Calculated properties

## Ge4SnSSe4 (R3m)
PET-MAD-S 1.6 (machine-learned potential) results
remark: doubtful: it relaxed to a cell whose proportions differ from the given one's by over 8%
atomic volume: 24.2 A^3/atom

## C4H6I2N2Zn (Cmcm), at a pressure of 1 GPa
rVV10 results
atomic volume: 15.5 A^3/atom
observed: C4H6I2N2Zn (Cmcm) at ambient pressure: volume = 17.37 Å³/atom (220 K, diffraction)

## PuRb4O5 (I4)
r²SCAN+U results
atomic volume: 20.9 A^3/atom

## Yb2HfH8 (Imm2)
r²SCAN results
atomic volume: 8.8 A^3/atom

## InV4Nb (F-43m)
r²SCAN results
atomic volume: 15.4 A^3/atom

## FeAl6 (Cmcm)
r²SCAN results
atomic volume: 14.7 A^3/atom

## Al2Ir3Mo (P4/mmm)
r²SCAN+SOC results
atomic volume: 13.8 A^3/atom

## magnesium difluoride (Pbca)
r²SCAN results
atomic volume: 10.3 A^3/atom
observed: MgF2 (P42/mnm): volume = 10.87 Å³/atom (diffraction)

## TiY3B8 (P6/mmm)
GGA-PBEsol results
atomic volume: 11.0 A^3/atom

## Mo3N2 (R-3m)
vdW-DF-cx results
atomic volume: 11.1 A^3/atom

## SnAg4Ni (C2/m)
GGA-PBEsol results
atomic volume: 16.5 A^3/atom

## Ag2ScYGe2 (P3m1)
GGA-PBEsol results
atomic volume: 19.3 A^3/atom

## TiZrHf2O8 (C2/m), biaxially strained by +0.5% in the (001) plane
GGA-PBEsol results
atomic volume: 12.0 A^3/atom

## Sn2Zn2LaMg2 (R-3m)
r²SCAN results
atomic volume: 22.9 A^3/atom

## Pt3La2 (Fdd2)
r²SCAN results
atomic volume: 22.4 A^3/atom

## NaCdIrCl6 (P-31c)
r²SCAN+rVV10 results
atomic volume: 23.4 A^3/atom

## RuGe2 (C2/m), +1% uniaxial strain along [100]
PET-MAD-S 1.6 (machine-learned potential) results
atomic volume: 15.6 A^3/atom

## BeP (C2/m)
PET-OMat-S (machine-learned potential) results
atomic volume: 12.3 A^3/atom

## C20H17N3O3 (P1), at 0.5 GPa
rVV10 results
atomic volume: 9.2 A^3/atom
observed: C20H17N3O3 (P1) at ambient pressure: volume = 10.45 Å³/atom (293 K, diffraction)

## TaZrSiGe (Pmmm)
r²SCAN results
atomic volume: 17.4 A^3/atom

## GeCPb6 (Cmm2)
PET-MAD-S 1.6 (machine-learned potential) results
atomic volume: 35.4 A^3/atom

## CsCl-type YTl (Pm-3m)
GGA-PBEsol results
atomic volume: 26.1 A^3/atom
observed: volume = 26.39 Å³/atom (diffraction)

## Rh4BaP2 (P42/mnm)
r²SCAN results
atomic volume: 16.3 A^3/atom

## CoNiV4Se8 (P-1), at 5 GPa
r²SCAN results
atomic volume: 16.2 A^3/atom

## V3CoS8 (P63mc)
r²SCAN results
atomic volume: 17.3 A^3/atom

## AgNO3 (P21212)
r²SCAN+SOC results
atomic volume: 13.2 A^3/atom
observed: AgNO3 (Pbca): volume = 12.97 Å³/atom (diffraction)

## InS (P63/mmc)
r²SCAN+rVV10 results
atomic volume: 26.3 A^3/atom
observed: InS (Pnnm): volume = 23.29 Å³/atom (diffraction)

## Ir2RhCo4Ni (P4/mmm)
rVV10 results
remark: doubtful
atomic volume: 12.5 A^3/atom

## LiNaCsH3 (Cmcm)
r²SCAN results
atomic volume: 16.8 A^3/atom

## Ge0.743Sr0.257Te (Fm-3m), random alloy
r²SCAN+rVV10 results
atomic volume: 30.4 A^3/atom

## NbAl8 (I4/mmm)
PET-OMat-S (machine-learned potential) results
atomic volume: 16.5 A^3/atom

## tin(IV) oxide (I-42d)
r²SCAN results
atomic volume: 22.4 A^3/atom
observed: SnO2 (P42/mnm): volume = 11.91 Å³/atom (diffraction)